Compound  Symmetry  lab value  Theory  Result
rhombohedral zinc cobalt tungsten oxide Zn₂CoWO₆  R3  -  r²SCAN+U  one-dimensional r.m.s. amplitude of vibration of zinc atoms at 0 K 0.047 Å; one-dimensional r.m.s. amplitude of vibration of cobalt atoms at 0 K 0.041 Å; one-dimensional r.m.s. amplitude of vibration of tungsten atoms at 0 K 0.028 Å; one-dimensional r.m.s. amplitude of vibration of oxygen atoms at 0 K 0.056 Å
trigonal cesium silver cobalt bromide Cs₃AgCo₂Br₈  P3̄m1  -  DFT-HSE06  computed min. direct gap 3.54 eV
orthorhombic barium nickel fluoride BaNiF₄  Cmc2₁  a = 4.159, b = 14.492, c = 5.808 Å (296 K, diffraction, on the paper's own axes)  revPBE+D3  a-axis lattice constant 4.212 Å; unit cell dimension b 14.788 Å; c lattice constant 5.876 Å
C7H4NO4Rh  P21/c  -  r²SCAN+rVV10  distance between the nearest hydrogen and carbon atoms 1.08 Å; distance between the nearest carbon and oxygen atoms 1.15 Å; distance between the nearest nitrogen and oxygen atoms 1.35 Å; distance between the nearest rhodium and carbon atoms 1.83 Å